- NaAsSTe (Pmm2, orthorhombic): LDA (remark: doubtful: it includes the strain energy of another functional's geometry) formation energy -0.35 eV per atom
- Pd2HgH2 (I4/mmm, tetragonal): r2SCAN formation energy -0.10 eV per atom
- anatase hafnium oxide: r2SCAN formation energy -3.77 eV per atom; vs lab value: HfO2 (P21/c): formation enthalpy -1145 kJ/mol (298 K, Barin thermochemical tables)
- aluminum vanadate (P6422, hexagonal), spin-restricted: r2SCAN formation energy -2.84 eV per atom